First-principles data

Crystal & System & Method & Result & measured \\
\hline
antifluorite Li$_2$Te & - & mBJ & orientationally averaged effective hole mass (harmonic average) 0.586 m_e & - \\
InN & +2.4% uniaxial strain along [11-20] & GFN1-xTB (tight binding) & average volume per atom 18 Å³ per atom & unstrained InN (P63mc): volume = 15.39 Å³/atom (diffraction) \\
Ta$_3$AlC$_2$ MAX phase & - & PBE & bulk modulus 225 GPa & - \\
antifluorite Na$_2$Te & - & r2SCAN & average volume per atom 32 Å³ per atom & volume = 32.42 Å³/atom (diffraction) \\